Calculated properties

Co4NdB4 [P42/n, no. 86]
functional: DFT (r2SCAN)
unscreened plasma frequency: 1.53 eV
rms band velocity at the Fermi level: 1.48 ×10⁵ m/s
interconnect figure of merit ρλ: 33.5 ×10⁻¹⁶ Ω m²
plasma frequency along the direction where it is lowest: 1.25 eV
highest plasma frequency ωp in any direction: 1.98 eV
best-axis ρλ: 23.2 ×10⁻¹⁶ Ω m²

P-43m Cu3VSe4(100) on Fd-3m Si(110), fit 4
functional: r2SCAN+rVV10
shortest distance across the interface: 2.38 Å

Ga3InN4 (100) surface [I-42m, no. 121], film thickness 4.6 Å
functional: HISS
calculated band gap: 1.61 eV
lab value: Ga3InN4 (alloy, P63mc): band gap 2.55 eV (film, 105 nm, 295 K, optical transmission)

Al3Ni4V [P4/mmm, no. 123]
functional: DFT (r2SCAN)
Vzz at the V nucleus: -1.58 ×10²¹ V/m²
V quadrupolar asymmetry parameter ηQ: 0.00
modulus of the vanadium nuclear quadrupole coupling e²Qq/h: 1.99 MHz
frequency of the uppermost V NQR line: 0.426 MHz
Vzz at the Ni nucleus: -0.70 ×10²¹ V/m²
Ni quadrupolar asymmetry parameter ηQ: 0.87